First-principles data

YS$_2$ (P2$_1$/c, no. 14), temperature: 300 K
functional: r2SCAN meta-GGA
lattice thermal conductivity within one 100 nm grain (a): 2.0 W/(m K)
lattice thermal conductivity within one 100 nm grain (b): 2.5 W/(m K)
lattice thermal conductivity within one 100 nm grain (c): 2.3 W/(m K)

PoCl$_3$F (C2/m, no. 12)
functional: r²SCAN+rVV10
nearest neighbours (Po–F): 2.18 Å
nearest neighbours (Po–Cl): 2.42 Å

Zr5Ge2Te2 (Cmce)
functional: r2SCAN meta-GGA
field gradient Vzz (Ge): 6.07 ×10²¹ V/m²
field gradient's asymmetry (Ge): 0.25
quadrupole coupling size (Ge): 28.8 MHz
highest NQR line (Ge): 4.77 MHz
field gradient Vzz (Te): 7.38 ×10²¹ V/m²
field gradient's asymmetry (Te): 0.93

MgPb$_2$SnTe$_2$S$_2$ (P2/m, no. 10)
functional: TM
theoretical band gap: 0.00 eV

BiInSeS2 (P21/m)
functional: HSE06 + spin-orbit coupling
undoped conductivity over relaxation time (best conducting, 900 K): 0.0062 ×10¹⁸ per Ω m s
undoped conductivity over relaxation time (second, 900 K): 0.0023 ×10¹⁸ per Ω m s
undoped conductivity over relaxation time (third, 900 K): 0.0010 ×10¹⁸ per Ω m s

Ba$_3$Sb$_2$S$_7$ (C2/c, no. 15), O on the S site, 8f site at (0.25, 0.1, 0.63), most favorable growth conditions for the defect
functional: r²SCAN+rVV10 with HSE06 band edges
remark: further charges may be stable
formation energy with Fermi level in mid gap: 0.97 eV

WTaRu$_6$ (P$\bar{6}$m2, no. 187)
functional: r²SCAN+D3(BJ)+SOC
density of states within about 0.2 eV of the Fermi level: 1.233 states/eV per atom

V4FeGaC2 (P-6m2)
functional: r2SCAN meta-GGA
net moment: 0.17 μB/atom

ScMg$_5$Ag$_6$ (Immm, no. 71)
functional: r2SCAN meta-GGA
elastic constant (C11): 132 GPa
elastic constant (C12): 59.2 GPa
elastic constant (C13): 23.1 GPa
elastic constant (C22): 94.2 GPa
elastic constant (C23): 64.2 GPa
elastic constant (C33): 131 GPa

β-Ga$_2$O$_3$, Be on the Ga site paired with Ti on the Ga site
functional: HSE06 hybrid DFT
remark: shallow levels aren't counted
lowest stable charge: -1 e

Pb$_4$SiO$_4$Br$_4$ (P2$_1$/c, no. 14)
functional: r2SCAN meta-GGA
electrons per atom (filled shells, Pb 6s): 1.9
band centre from the valence band top (filled shells, Pb 6s): -5.73 eV
electrons per atom (filled shells, Pb 6p): 1.0
band centre from the valence band top (filled shells, Pb 6p): -2.43 eV
electrons per atom (filled shells, Si 3p): 0.9
band centre from the valence band top (filled shells, Si 3p): -4.10 eV

Sc3RuRh2Al3 (P-62m)
functional: r2SCAN meta-GGA
plasma frequency: 3.35 eV
rms Fermi velocity: 3.19 ×10⁵ m/s
resistivity times mean free path: 15.2 ×10⁻¹⁶ Ω m²
lowest plasma frequency: 3.09 eV
highest plasma frequency: 3.82 eV
resistivity times mean free path along best axis: 12.8 ×10⁻¹⁶ Ω m²

TlYTe$_2$ (R$\bar{3}$m, no. 166)
functional: r²SCAN+rVV10
gap slope with pressure: -149 meV/GPa
theoretical gap slope with log volume: 5.37 eV
theoretical least direct gap slope with log volume: 3.65 eV
hydrostatic bulk modulus: 36.0 GPa

V12MoGe3 (Pmmm)
functional: r2SCAN meta-GGA
absorption of a small sphere in water (400 to 700 nm): 11 μm²/μm³
absorption of a small sphere in water (700 to 1350 nm): 3.2 μm²/μm³

MgZn$_2$Sb$_3$ (P2$_1$/c, no. 14), temperature: 600, bands: hse06, carriers: holes, doping: 19
functional: AMSET without the carriers' screening of phonons (r²SCAN's bands fitted to HSE06's, with spin-orbit coupling)
mobility of holes at 600 K by AMSET: 79 cm²/(V s)
mobility of holes at 600 K by AMSET along the second-best axis: 70 cm²/(V s)
share of polar phonons in the pure crystal's scattering of holes at 600 K: 93 %
rate at which polar phonons scatter holes in the pure crystal at 600 K: 39.7 per ps
mobility with 10¹⁹ holes per cm³ at 600 K by AMSET: 62 cm²/(V s)
conductivity with 10¹⁹ holes per cm³ at 600 K by AMSET: 100 S/cm

C15H11BrF3NO2S (P21)
functional: r²SCAN+rVV10 shifted to the HSE06 gap
refractive index at 589 nm (perpendicular to the bc plane): 1.69
refractive index at 589 nm (along b): 1.71
refractive index at 589 nm (along c): 1.87

TbHg(111) [Pm$\bar{3}$m]/TiSe$_2$(0001) [P$\bar{3}$m1] interface
functional: r²SCAN+rVV10
work of separation: 1.89 J/m²
shortest distance across: 2.75 Å
contact potential: -2.69 eV

α-Al$_2$O$_3$ (R$\bar{3}$c, no. 167), C on the Al site
functional: HSE06 hybrid DFT
transition level above valence band (+1/0): 4.68 eV
transition level below conduction band (+1/0): 3.41 eV

Te (R-3), at 2 GPa
functional: r2SCAN meta-GGA
volume: 33.1 Å³/atom
expt.: Te (P3121) at ambient pressure: volume = 33.94 Å³/atom (diffraction)

K$_2$Ce$_2$PuS$_6$ (C2/m, no. 12)
functional: r²SCAN+rVV10
sizes of spin moments (with spin-orbit coupling, Ce): 0.67 μB
sizes of spin moments (with spin-orbit coupling, Pu): 4.33 μB
net spin moment (with spin-orbit coupling): 5.81 μB per formula unit

P-4m2 AlInP2(112) [zincblende (110)] on P-4m2 CdZnTe2(100) [zincblende (110)]
functional: r²SCAN+rVV10 with HSE06 band edges
valence offset (film less substrate): -0.257 eV
conduction offset (film less substrate): 0.401 eV

non-crystalline As$_{0.5}$Te$_{0.5}$
functional: r²SCAN+rVV10
remark: a learned potential made the glass
density: 5.349 g/cm³
Young's modulus: 20.0 GPa
mean coordination: 2.55
mean bond length: 2.633 Å
formation energy: 0.122 eV/atom

LiRhSn4 (I4/mcm)
functional: r2SCAN meta-GGA
remark: metallic, and in good metals electrons carry most of the heat
bulk over shear modulus: 1.47
longitudinal sound speed: 4.19 km/s
transverse sound speed: 2.50 km/s
mean sound speed: 2.77 km/s
Debye temperature: 299 K
minimum lattice thermal conductivity: 0.67 W/(m K)

MgCoSi$_2$O$_6$ (C2/c, no. 15)
functional: r²SCAN+U
field gradient Vzz (Mg): -2.81 ×10²¹ V/m²
field gradient's asymmetry (Mg): 0.11
quadrupole coupling size (Mg): 13.5 MHz
highest NQR line (Mg): 4.04 MHz
field gradient Vzz (Co): 11.0 ×10²¹ V/m²
field gradient's asymmetry (Co): 0.18

gamma′-GaSe
functional: HSE06 + spin-orbit coupling
undoped conductivity over relaxation time (a, 900 K): 0.00011 ×10¹⁸ per Ω m s
undoped conductivity over relaxation time (c, 900 K): 0.00018 ×10¹⁸ per Ω m s

pyrochlore Lu$_2$Ti$_2$O$_7$
functional: r2SCAN meta-GGA
remark: without LO-TO splitting
top optical phonon: 802 cm-1

Mg$_2$ZrIn$_4$ (I4/mmm, no. 139)
functional: r²SCAN, from the optical spectrum
plasma energy of the free electrons: 4.98 eV

Mg$_3$IrPd$_2$Sn$_3$ (P$\bar{6}$2m, no. 189)
functional: r2SCAN meta-GGA
volume: 18.4 Å³/atom

Ta2O5 (Pbam)
functional: r2SCAN meta-GGA
electronic permittivity: 3.65
ionic permittivity: 9.01
refractive index: 1.91
birefringence: 0.205
reflectance below the gap: 0.098
electronic polarisability: 13.5 Å³ per formula unit
expt.: Ta2O5 (phase not stated): electronic permittivity = 4.84 (from refractive index squared), refractive index = 2.28 (at 400 nm)

Hf2ON2 (P21/m)
functional: r2SCAN meta-GGA
energy above hull: 105 meV/atom
cohesive energy: 7.39 eV/atom
density: 10.72 g/cm³
formation energy with spin-orbit coupling: -2.361 eV/atom

K4RhIr3S8 (R-3m)
functional: r2SCAN meta-GGA
energy of formation: -0.89 eV/atom

Sr$_4$PS$_2$Cl (I4/mmm, no. 139)
functional: r²SCAN+rVV10
distance to the next valence band: 0.00 eV